## Cu$_{2}$ZnZrSe$_{4}$ (I-42m), +4.5% shear deformation between [001] and [100]
PBEsol results
lowest optical phonon at the zone centre (negative if imaginary): 39.81 cm⁻¹

## Zr$_{2}$IrCo$_{3}$ (R-3m)
PET-OMat-S (machine-learned potential) results
lowest optical phonon at the zone centre (negative if imaginary): 70.52 cm⁻¹

## CoAs2 (P21/c)
r2SCAN results
lowest optical phonon at the zone centre (negative if imaginary): 106.1 cm⁻¹
mean lattice thermal conductivity at 300 K: 26.97 W/(m K)
mean lattice thermal conductivity at 300 K with a single isotope of each element: 26.97 W/(m K)
measured: thermal conductivity = 11.7 W/(m K) (polycrystal, 300 K, total thermal conductivity)

## MnGe (P6/mmm)
r2SCAN results
lowest optical phonon at the zone centre (negative if imaginary): 142.7 cm⁻¹